Crystal; Symmetry; Functional; V/N [Å3/atom]; observed
Rb2WI2Br4; I4/mmm; r2SCAN+U+rVV10; 35.1; -
FeB-type HfSi; -; PET-OMATPES (a learned potential that was trained on r2SCAN), at its own relaxed structure and not DFT's; 16.9; volume 16.97 Å³/atom (diffraction)
Mn2Rh3In; Cmmm; r²SCAN; 14.9; -
Nb-Bi compound Nb9Bi; P4/nmm; r²SCAN; 19.4; -